When LiW₆CCl₁₈ in P1, no. 1 is calculated with r2SCAN+U, the net magnetic moment μ is 0.00 Bohr magnetons per atom.
When Ca₂MnO₃ in Immm, no. 71 is calculated with HSEsol, the net magnetic moment μ is 0.50 Bohr magnetons per atom.
We ran r2SCAN+rVV10 on ScGa₂S₄ in R3̄m, no. 166 and found that its net magnetic moment μ is 0.00 Bohr magnetons per atom.
We ran DFT (r2SCAN) on CaCo2O4 in P4122 (remark: the magnetic order is undecided) and found that its net magnetic moment μ is 0.00 Bohr magnetons per atom.
When NiSeS in Imma, no. 74 is calculated with r2SCAN+rVV10, the net magnetic moment μ is 0.00 Bohr magnetons per atom.
We ran DFT (r2SCAN) on LaMnAgSi₂ in I4̄m2, no. 119 and found that its net magnetic moment μ is 0.81 Bohr magnetons per atom.
We ran DFT (r2SCAN) on Ce4ThN5 in I4/m and found that its net magnetic moment μ is 0.31 Bohr magnetons per atom.
When Sc₅MgIn₂ in Amm2, no. 38 is calculated with DFT (r2SCAN), the net magnetic moment μ is 0.32 Bohr magnetons per atom.
When NiTaF₆ in P4/mmm, no. 123 (P4/mmm order with 33% unlike pairs) is calculated with HSEsol, the net magnetic moment μ is 0.25 Bohr magnetons per atom.
We ran hybrid DFT (HSE06) on BaMnWO₆ in P312, no. 149 (+2% uniaxial strain along [11-20], other dimensions held) and found that its net magnetic moment μ is 0.33 Bohr magnetons per atom.
We ran DFT (r2SCAN) on HfTiSn in P4/nmm, no. 129 and found that its net magnetic moment μ is 0.00 Bohr magnetons per atom.
As measured, Lu2V2O7 (Fd-3m) has a net moment of 0.176 μB/atom (at 5 K, by magnetisation measurements, on a polycrystal). We ran DFT (PBEsol) on pyrochlore Lu2V2O7 in Fd-3m (at 4 GPa) and found that its net magnetic moment μ is 0.18 Bohr magnetons per atom.
We ran DFT (r2SCAN) on SrMg₂MnSe₄ in Cmcm, no. 63 and found that its net magnetic moment μ is 0.00 Bohr magnetons per atom.
We ran DFT (r2SCAN) on MnFe₃N₄ in P4̄3m, no. 215 and found that its net magnetic moment μ is 0.10 Bohr magnetons per atom.
When K₄La₃NpSe₈ in R3̄m, no. 166 is calculated with r2SCAN+rVV10, the net magnetic moment μ is 0.25 Bohr magnetons per atom.
We ran DFT (r2SCAN) on Sr3CaU2N6 in C2/m and found that its net magnetic moment μ is 0.00 Bohr magnetons per atom.
We ran DFT (r2SCAN) on LaScMnGe2 in I-4m2 and found that its net magnetic moment μ is 0.00 Bohr magnetons per atom.
When KFeHfS₃ in P2₁/m, no. 11 is calculated with DFT (r2SCAN), the net magnetic moment μ is 0.00 Bohr magnetons per atom.
When AgMnF₆ in P1̄, no. 2 is calculated with r2SCAN+U, the net magnetic moment μ is 0.25 Bohr magnetons per atom.
We ran r2SCAN+rVV10 on C₄H₆CuN₈ in P2₁/c, no. 14 and found that its net magnetic moment μ is 0.05 Bohr magnetons per atom.
We ran DFT (r2SCAN) on Ti₃Ni₂Al in Pmc2₁, no. 26 and found that its net magnetic moment μ is 0.00 Bohr magnetons per atom.
When TlYbSe₂ in R3̄m, no. 166 is calculated with r2SCAN+rVV10, the net magnetic moment μ is 0.00 Bohr magnetons per atom.
When MgSnP2 in I-42d is calculated with hybrid DFT (HSE06), the net magnetic moment μ is 0.00 Bohr magnetons per atom.
We ran r2SCAN+U on SrEuVO₂Br₂ in I4mm, no. 107 and found that its net magnetic moment μ is 1.00 Bohr magnetons per atom.